Calculated properties

DFT (r2SCAN) predicts that Hf5Au3 in P4/mmm has a compression modulus of 145 GPa.
hybrid DFT (HSE06) gives SrZnGaGe$_{2}$ in I$\bar{4}$m2, no. 119 a compression modulus of 55 GPa.
r²SCAN+rVV10 gives Sr$_{2}$La$_{4}$Sb$_{3}$N$_{2}$ in I4/mmm, no. 139 a compression modulus of 59 GPa.
WC predicts that MgGaBi in F$\bar{4}$3m, no. 216 has a compression modulus of 42 GPa.
DFT (r2SCAN) predicts that ZrCoNiZn in F$\bar{4}$3m, no. 216 has a compression modulus of 151 GPa.
DFT (r2SCAN) gives BaMnRuAs2 in I-4m2 a compression modulus of 72 GPa.
hybrid DFT (HSE06) predicts that TaNiCu in P$\bar{6}$m2, no. 187 has a compression modulus of 202 GPa.
DFT (r2SCAN) gives YGaSi in Cmcm, no. 63 a compression modulus of 86 GPa.
DFT (r2SCAN) gives V$_{3}$NiIr$_{2}$ in Cmmm, no. 65 a compression modulus of 253 GPa.
DFT (r2SCAN) gives Dy$_{3}$Pd$_{2}$Ga$_{9}$ in Immm, no. 71 a compression modulus of 98 GPa.
r²SCAN+rVV10 gives realgar (As4S4) in P21/c a compression modulus of 14 GPa. Experimentally, it has a bulk modulus of 8.1 GPa (energy-dispersive X-ray diffraction).
DFT (r2SCAN) predicts that LiSmGe$_{2}$ in Pnma, no. 62 has a compression modulus of 63 GPa.
DFT (r2SCAN) predicts that Dy$_{3}$Pt$_{5}$Ga$_{6}$ in Immm, no. 71 has a compression modulus of 137 GPa.
r²SCAN+rVV10 predicts that BaAu2InS4 in I222 has a compression modulus of 45 GPa.
DFT (r2SCAN) predicts that orthorhombic Ca3GaAlSi2 in Imm2 has a compression modulus of 54 GPa.
DFT (r2SCAN) predicts that YMg8Cu4 in I4/mmm has a compression modulus of 60 GPa.
MACE-MPA-0 (machine-learned potential) gives ScIn$_{2}$AlN$_{4}$ in I$\bar{4}$, no. 82 a compression modulus of 126 GPa.
MACE-MPA-0 (machine-learned potential) predicts that Cd$_{2}$Si$_{2}$PSb$_{2}$As in C2, no. 5 has a compression modulus of 52 GPa.
r²SCAN+U predicts that pyrochlore Lu$_{2}$V$_{2}$O$_{7}$ in Fd$\bar{3}$m, no. 227 has a compression modulus of 219 GPa.
DFT (r2SCAN) gives Y$_{3}$Ni$_{6}$Al$_{2}$ in Im$\bar{3}$m, no. 229 a compression modulus of 110 GPa.
DFT (r2SCAN) predicts that Sc$_{3}$Ni$_{7}$Ga$_{2}$ in R$\bar{3}$m, no. 166 has a compression modulus of 154 GPa.
DFT (r2SCAN) predicts that FeNiAl$_{2}$ in P4/mmm, no. 123 has a compression modulus of 140 GPa.
DFT (PBEsol) predicts that RbTlBa$_{2}$Cl$_{6}$ in R3, no. 146 has a compression modulus of 18 GPa.
r²SCAN+U+rVV10 predicts that 2H-CuCoO$_{2}$ has a compression modulus of 210 GPa.
r²SCAN+U predicts that MnPtO$_{4}$ in P2$_{1}$/c, no. 14 has a compression modulus of 233 GPa.
DFT (r2SCAN) gives La$_{2}$MnRh$_{3}$Ge$_{4}$ in P$\bar{4}$m2, no. 115 a compression modulus of 116 GPa.
MACE-MPA-0 (machine-learned potential) gives Fe$_{12}$Ir$_{2}$AlSn in P2/m, no. 10 a compression modulus of 176 GPa.
r²SCAN+rVV10 predicts that AgInGeSe$_{4}$ in I$\bar{4}$, no. 82 has a compression modulus of 37 GPa.
DFT (r2SCAN) predicts that Mg$_{3}$Pd$_{2}$Au$_{3}$ in Pmmm, no. 47 has a compression modulus of 117 GPa.
DFT (r2SCAN) gives Nb$_{10}$Si$_{3}$B$_{3}$ in Fmm2, no. 42 a compression modulus of 222 GPa.
DFT (r2SCAN) predicts that MnCu4Sn in F-43m has a compression modulus of 126 GPa.
hybrid DFT (HSE06) predicts that ordered Pd$_{2}$Te$_{0.5}$S$_{0.5}$ in P$\bar{6}$m2, no. 187 (1 + 1 superlattice) has a compression modulus of 129 GPa.